Compound  Symmetry  observed  Functional  Result
TiB2O5  Amm2  -  r2SCAN  electronic permittivity 3.27
Sr2SbBr  R-3m  -  r2SCAN  electronic permittivity 5.72
Na2SO3  P-3  -  r2SCAN  electronic permittivity 2.44; lowest optical vibration 90 cm⁻¹; highest vibration at Γ, with the longitudinal shift 1041 cm⁻¹; frequency of Na in step with its own copies 193 cm⁻¹
CaAlSiH  P3m1  -  r2SCAN  electronic permittivity 12.10; lowest optical vibration at Γ 171 cm⁻¹; highest vibration at Γ, with the longitudinal shift 1380 cm⁻¹; mean frequency of the polar vibrations 214 cm⁻¹
BaH2TeO2F4  Pmn21  -  r2SCAN  electronic permittivity 2.68; lowest optical vibration at Γ 55 cm⁻¹; highest vibration at Γ, with the longitudinal shift 3549 cm⁻¹; mean frequency of the polar vibrations 127 cm⁻¹
CsY(CO3)2  R-3m  -  HSE06  electronic permittivity 2.48; lowest optical vibration at Γ 38 cm⁻¹; highest vibration at Γ, with the longitudinal shift 1611 cm⁻¹
monoclinic LaTaO4  -  electronic permittivity = 4.63 (monoclinic P21/c, ceramic, 300 K, infrared reflectivity fit)  r2SCAN  electronic permittivity 4.73; lowest optical vibration at Γ 31 cm⁻¹; highest vibration at Γ, with the longitudinal shift 866 cm⁻¹; mean frequency of the polar vibrations 87 cm⁻¹
Ca2BiCl  R-3m  -  r2SCAN  electronic permittivity 6.64
RbVTeO6  C2  -  r2SCAN  electronic permittivity 4.50; lowest optical vibration 45 cm⁻¹; highest vibration at Γ, with the longitudinal shift 969 cm⁻¹; largest principal Born charge of V 9.27 e; largest principal refractive index 2.21
SrGeF  R-3m  -  r2SCAN  electronic permittivity 8.43; lowest optical vibration at Γ 87 cm⁻¹; highest vibration at Γ, with the longitudinal shift 338 cm⁻¹; lowest polar vibration 89 cm⁻¹; static birefringence 0.53
fergusonite LuNbO4  -  -  r2SCAN  electronic permittivity 4.62; lowest optical vibration at Γ 114 cm⁻¹; highest vibration at Γ, with the longitudinal shift 842 cm⁻¹; mean frequency of the polar vibrations 189 cm⁻¹
alpha-SnS  Pnma  electronic permittivity = 14 (single crystal, along c, 300 K, oscillator fit to polarised far-infrared reflectivity)  r2SCAN  electronic permittivity 12.45
Cs3LaI4Br2  P-4  -  r2SCAN  electronic permittivity 3.13; lowest optical vibration at Γ 18 cm⁻¹; highest vibration at Γ, with the longitudinal shift 166 cm⁻¹
CuSc(CN2)2  R-3m  -  r2SCAN  electronic permittivity 5.12
Bi2WO6  Pca21  -  r2SCAN  electronic permittivity 5.69; lowest optical vibration at Γ 36 cm⁻¹; highest vibration at Γ, with the longitudinal shift 985 cm⁻¹; mean frequency of the polar vibrations 80 cm⁻¹
LiTbW2O8  C2  -  r2SCAN  electronic permittivity 3.87; lowest optical vibration at Γ 50 cm⁻¹; highest vibration at Γ, with the longitudinal shift 929 cm⁻¹; mean frequency of the polar vibrations 73 cm⁻¹
CsNaPdP2  Cmcm  -  r2SCAN  electronic permittivity 8.65
CaB2O4-I  -  -  HSE06  electronic permittivity 2.61; lowest optical vibration at Γ 75 cm⁻¹; highest vibration at Γ, with the longitudinal shift 1623 cm⁻¹
orthorhombic NaTaO3  Pnma  -  r2SCAN  electronic permittivity 4.75; lowest optical vibration at Γ 56 cm⁻¹; highest vibration at Γ, with the longitudinal shift 948 cm⁻¹; mean frequency of the polar vibrations 73 cm⁻¹
IO2F  C2  -  r2SCAN  electronic permittivity 3.55; lowest optical vibration at Γ -193 cm⁻¹; highest vibration at Γ, with the longitudinal shift 910 cm⁻¹
Ruddlesden-Popper K3Zn2F7  -  -  r2SCAN  electronic permittivity 2.16; lowest optical vibration at Γ 65 cm⁻¹; highest vibration at Γ, with the longitudinal shift 484 cm⁻¹
AgPt(CN)3  Cc  -  r2SCAN  electronic permittivity 3.19; lowest optical vibration at Γ 24 cm⁻¹; highest vibration at Γ, with the longitudinal shift 2290 cm⁻¹